Simulation summary

When tungsten disulfide (space group P31m) is calculated with HSE06, on the structure from r2SCAN+rVV10, of the electrons alone, at long wavelengths, the HSE06 birefringence is 2.076 and the index of refraction calculated with HSE06 is 3.990. Measurements on WS2 (P63/mmc) find a size of the birefringence of 1.31 (roughly, optically negative, for light of 1,550 nm, by spectroscopic ellipsometry, on exfoliated multilayer flakes). Measurements on WS2 (layered, uniaxial, P63/mmc) find a refractive index of 2.44 (at 1550 nm, along c, spectroscopic ellipsometry).